{"compound": "ScZrN2", "space_group": "#166", "method": "r2SCAN meta-GGA", "phonon energy below which half of the resistivity at 77 K lies [meV]": 24}
{"compound": "Bi2OS2", "space_group": "#36", "system": "Sb_Bi (3-fold site), 1/12 substitution", "experimental value": "Bi2OS2 (P4/nmm): optical gap 0.99 eV (from a Tauc plot that assumes a direct transition, at an unstated temperature, by diffuse reflectance, on a powder)", "method": "HSE06 hybrid DFT", "calculated widest gap near the Fermi level [eV]": 2.016, "calculated gap between filled and empty levels [eV]": 2.016}
{"compound": "GeSe2", "space_group": "Ibam", "method": "r2SCAN+rVV10", "nearest neighbours (Ge–Se) [Å]": 2.37}
{"compound": "ordered Sr0.5Ca1.5Zn", "space_group": "#99", "system": "(110) facet, 7.9 Å thin film", "method": "HSE06 hybrid DFT", "remark": "doubtful", "density of states within about 0.2 eV of the Fermi level [states/eV per atom]": 0.725}
{"compound": "Hg2P2O7·2H2O", "space_group": "#2", "system": "Li_Hg, Wyck. 2i, x/a = 0.19, y/b = 0.23, z/c = 0.02", "method": "r2SCAN with HSE06 band edges", "remark": "further charges may be stable", "zero phonon line (electron capture at charge 0) [eV]": 2.40, "relaxation energy (electron capture at charge 0) [eV]": 1.33, "mean phonon energy (electron capture at charge 0) [meV]": 74, "classical barrier to nonradiative capture (electron capture at charge 0) [eV]": 0.21, "emission peak if radiative (electron capture at charge 0) [eV]": 1.07, "emission width at 300 K (electron capture at charge 0) [eV]": 0.78}
{"compound": "Y2Co17C", "space_group": "C2/m", "method": "r2SCAN meta-GGA", "mean Bader charge (Y) [e]": 1.73, "mean Bader charge (Co) [e]": -0.13, "mean Bader charge (C) [e]": -1.28}
{"compound": "RhPd3Cu12", "space_group": "#123", "method": "r2SCAN meta-GGA", "unscreened plasma energy of free electrons [eV]": 5.85, "least unscreened plasma energy over polarisations [eV]": 5.68, "plasmonic quality −ε1/ε2 at 633 nm": 0.53, "sunlight absorbed by an opaque piece [%]": 33, "daylight through a 10 nm film [%]": 27, "width of hyperbolic range [eV]": 0.00}
{"compound": "HfZr2Ni4Sb4", "space_group": "I-42m", "system": "at 600 K", "method": "r2SCAN meta-GGA", "cubic forces at classical thermal displacements percent of harmonic": 18, "four phonon percent of heat carrying phonons scattering": 5, "tunnelling percent of conductivity": 6}
{"compound": "Cu2NiO2", "space_group": "#15", "method": "r2SCAN shifted to the HSE06 gap", "refractive index at long wavelengths": 2.59, "electronic permittivity": 6.71, "refractive index at 589 nm": 3.21, "birefringence at long wavelengths": 0.154, "birefringence at 589 nm": 0.994, "onset of direct absorption at 1 per μm [eV]": 2.02}
{"compound": "Zr3RhPd2Al3", "space_group": "P-62m", "method": "r2SCAN+rVV10", "remark": "doubtful: it includes the strain energy of another functional's geometry", "formation energy [eV per atom]": -0.83}
{"compound": "Ca2Mg5Si8O22F2", "space_group": "C2/m", "system": "(100) surface, ending in 2 O over 5 O, 4 Si and 4 O", "method": "r2SCAN meta-GGA", "calculated gap at face [eV]": 4.14}
{"compound": "Ba3Mn2Ge4O14", "space_group": "C2", "method": "r2SCAN+U", "effective density of valence states at 300 K [per cm³]": 5.8e+20, "distance to the next valence band of its spin [eV]": 0.11, "distance to the valence top of the other spin [eV]": 0.85}
{"compound": "ordered RbCd0.5Zn0.5HTe", "space_group": "#33", "system": "V_Zn⁰", "method": "r2SCAN+rVV10", "change of the net moment by a vacancy [μB]": 0.00}
{"compound": "Ge1−xSnx (x = 0.09375)/ZnS0.5Se0.4375Te0.0625 heterojunction (substrate: GaAs(110))", "method": "HSE06 with spin–orbit coupling", "remark": "this method failed a lab check: barrier for electrons", "electron barrier from the first layer into the second [eV]": 0.179}
{"compound": "ZrSiOxNy glass (Zr:Si = 51:49, O:N = 67:33)", "method": "r2SCAN+rVV10", "remark": "a learned potential made the glass", "mean Born charge (N) [e]": -2.72, "mean Born charge (O) [e]": -2.27, "mean Born charge (Si) [e]": 3.50, "mean Born charge (Zr) [e]": 4.78}
{"compound": "Cs3VO2S2", "space_group": "#44", "method": "r2SCAN+rVV10 shifted to the HSE06 gap", "refractive index at long wavelengths": 1.90, "electronic permittivity": 3.60, "refractive index at 589 nm": 1.98, "birefringence at long wavelengths": 0.116, "birefringence at 589 nm": 0.183, "Abbe number": 14}
{"compound": "amorphous Zn52In25Sn23 oxide", "method": "r2SCAN with HSE06's shift", "remark": "a learned potential made the glass", "refractive index at 633 nm": 2.094}
{"compound": "Rb3SeS2", "space_group": "#71", "method": "r2SCAN+rVV10", "volume [Å³ per atom]": 37.9}
{"compound": "C19H14O3", "space_group": "#2", "method": "r2SCAN+rVV10", "mean Bader basin volume (C) [Å³]": 10.3, "mean Bader basin volume (H) [Å³]": 6.4, "mean Bader basin volume (O) [Å³]": 16.8}
{"compound": "lithium tantalate", "space_group": "#2", "system": "hole carriers", "method": "r2SCAN with spin–orbit coupling", "Seebeck coefficient at 300 K (doping 1e+18 per cm³) [μV/K]": 712, "Seebeck coefficient at 300 K (doping 1e+19 per cm³) [μV/K]": 514, "Seebeck coefficient at 300 K (doping 1e+20 per cm³) [μV/K]": 318, "Seebeck coefficient at 300 K (doping 1e+21 per cm³) [μV/K]": 136}
{"compound": "FeO", "space_group": "C2/c", "method": "r2SCAN+U", "mean Bader basin volume (Fe) [Å³]": 9.2, "mean Bader basin volume (O) [Å³]": 11.4}
{"compound": "Ti2MoPt", "space_group": "Fm-3m", "method": "r2SCAN meta-GGA", "remark": "metallic, and in good metals electrons carry most of the heat", "bulk over shear modulus": 2.16, "longitudinal sound speed [km/s]": 5.66, "transverse sound speed [km/s]": 3.03, "mean sound speed [km/s]": 3.38, "Debye temperature [K]": 405, "minimum lattice thermal conductivity [W/(m K)]": 1.1}
{"compound": "Ti3Mn8Ga", "space_group": "#156", "system": "Hf_Ti (next to 12 Mn and 4 Ti), 1/9 substitution", "method": "r2SCAN meta-GGA", "substitution energy [eV]": 0.22}
{"compound": "ordered Sn0.75Ge0.25Se", "space_group": "#31", "method": "r2SCAN+rVV10", "mean Bader basin volume (Sn) [Å³]": 23.6, "mean Bader basin volume (Ge) [Å³]": 20.8, "mean Bader basin volume (Se) [Å³]": 29.8}
{"compound": "lithium orthoantimonate", "space_group": "#12", "method": "GW (G₀W₀@r2SCAN)", "calculated band gap [eV]": 5.14}
{"compound": "Ni2Rh5Pt", "space_group": "#139", "method": "r2SCAN with spin–orbit coupling", "orbital moments (spins along a, Ni) [μB]": 0.046}
{"compound": "C8H5ClN4", "space_group": "#2", "system": "at p = 1.5 GPa", "method": "DFT-LDA", "mean electron effective mass [electron masses]": 1.80}
{"compound": "MgCo3MnO8", "space_group": "#5", "method": "r2SCAN+U", "rms displacement along one axis at 298 K (Mg) [Å]": 0.091, "rms displacement along one axis at 298 K (Co) [Å]": 0.059, "rms displacement along one axis at 298 K (Mn) [Å]": 0.062, "rms displacement along one axis at 298 K (O) [Å]": 0.071}
{"compound": "NdOCl", "space_group": "P4/nmm", "system": "holes", "method": "r2SCAN with spin–orbit coupling", "Seebeck coefficient at 300 K (doping 1e+18 per cm³) [μV/K]": 756, "Seebeck coefficient at 300 K (doping 1e+19 per cm³) [μV/K]": 558, "Seebeck coefficient at 300 K (doping 1e+20 per cm³) [μV/K]": 365, "Seebeck coefficient at 300 K (doping 1e+21 per cm³) [μV/K]": 188}
{"compound": "YAgSnTe3", "space_group": "P21/m", "method": "r2SCAN+rVV10", "density [g/cm³]": 6.45}
{"compound": "Au5In2Ge", "space_group": "#1", "method": "r2SCAN meta-GGA", "width of hyperbolic range [eV]": 0.00, "mean interband ε2 from 800 to 2500 nm": 78}
{"compound": "TiGeTe6", "space_group": "#12", "system": "hole carriers", "method": "HSE06 with spin–orbit coupling", "Seebeck coefficient at 300 K (doping 1e+18 per cm³) [μV/K]": 499, "Seebeck coefficient at 300 K (doping 1e+19 per cm³) [μV/K]": 305, "Seebeck coefficient at 300 K (doping 1e+20 per cm³) [μV/K]": 135, "Seebeck coefficient at 300 K (doping 1e+21 per cm³) [μV/K]": -1}